Calculated properties

BaAgSF [P4/nmm], potassium on the barium site (K_Ba), in the growth limit that most favours this defect | r²SCAN with HSE06 band edges | defect formation energy of the 0 charge state for EF at the valence band edge: 0.97 eV | defect formation energy of the -1 charge state for EF at the valence band edge: 1.04 eV
Hf4Ir7Ge6 (hafnium iridium germanide) [Im-3m] | r²SCAN | Hf-site Vzz: 46.2 ×10²¹ V/m² | EFG asymmetry parameter η at the Hf site: 0.00 | unsigned quadrupole coupling constant (QCC) of Hf: 3766 MHz | highest nuclear quadrupole resonance frequency of hafnium: 807 MHz | Ge-site Vzz: 1.06 ×10²¹ V/m² | EFG asymmetry parameter η at the Ge site: 0.00
MgHgCd2Se4 [I-42m], Li on Hg's site, in the growth that favours it most | r²SCAN+rVV10 with HSE06 band edges | defect formation energy of the +1 charge state for EF at the valence band edge: 1.07 eV | defect formation energy of the 0 charge state for EF at the valence band edge: 1.09 eV | defect formation energy of the -1 charge state for EF at the valence band edge: 1.20 eV
PdSnAs (palladium tin arsenide) [F-43m] | r²SCAN | reflectance (λ = 450 nm): 58 % | reflectance (λ = 550 nm): 56 % | reflectance (λ = 633 nm): 61 % | reflectance (λ = 650 nm): 61 %
K2NiO2 (potassium nickel oxide) [Pa-3] | r²SCAN+U | volume per atom: 23.6 Å³ per atom; vs experiment: K2NiO2 (I4/mmm): volume = 20.06 Å³/atom (diffraction)
Mg2Ir5BeB2 (magnesium iridium beryllium boride) [P4/mbm] | r²SCAN | λ_dip (reflectance): 510 nm | minimum reflectance of the dip: 37 %
MgZn3S4 (magnesium zinc sulfide) [P-43m], gadolinium on the zinc site (Gd_Zn) | r²SCAN with HSE06 band edges (remark: further charges may be stable; 4f levels left out) | (+/-) charge transition level above the VBM: 3.47 eV | (+/-) charge transition level below the CBM: 0.10 eV
MoIrSi (molybdenum iridium silicide) [Pnma] | r²SCAN | Fermi-level density of states: 0.27 per eV per atom
Zr-Fe-Co compound Zr2FeCo3 [P6_3/mmc] | r²SCAN | Co-site Vzz: 2.48 ×10²¹ V/m² | EFG asymmetry parameter η at the Co site: 0.91 | unsigned quadrupole coupling constant (QCC) of Co: 25.2 MHz | highest nuclear quadrupole resonance frequency of cobalt: 4.92 MHz
antiperovskite Sc3InC [Pm-3m], holes | r²SCAN with spin–orbit coupling (remark: The undoped crystal's own electrons and holes change the coefficient by 10 μV/K or more up to 10²⁰ per cm³ at 300 K, up to 10²⁰ at 600 K and up to 10²¹ at 900 K, and the second set's often at heavier doping and lower temperature too. Those values, of which some even have their sign reversed, hang on the overlap, and on giving electrons and holes the same relaxation time. r2SCAN can close a real gap. HSE06 gives these bands no gap) | S (900 K, doping 1e+18 cm⁻³): -11 μV K⁻¹ | S (900 K, doping 1e+19 cm⁻³): -9 μV K⁻¹ | S (900 K, doping 1e+20 cm⁻³): 9 μV K⁻¹ | S (900 K, doping 1e+21 cm⁻³): 106 μV K⁻¹
Ba3Sc2MoO9 [P-3m1] | r²SCAN | G: 89 GPa | Young's modulus E: 220 GPa
CoSi2(111)/Si(111) interface (type B) with Zr substituted for Co, sheet concentration of 1.95×10¹⁴ atoms/cm² | r²SCAN (remark: another sort of site lies lower; the contact is strongly strained; a lone dopant may differ; an idealized interface; this method failed its lab check) | energy change on moving from the main interface site to an interstitial site in the bulk of silicon: 0.79 eV | relative energy when substituting for Si in the bulk-like region of Si (main interface site = 0): 0.64 eV | site energy w.r.t. the main interface site (substituting for Si, 1st CoSi2 atomic layer): -2.38 eV | substitutional impurity energy on the cobalt site in the second atomic plane of CoSi2, referenced to the principal interface site: 0.00 eV | site energy when replacing cobalt in the interior of CoSi2, with the main interface site taken as zero: -0.56 eV | energy of the interstitial configuration in the interior of the CoSi2 layer, measured from the primary interface site: -1.33 eV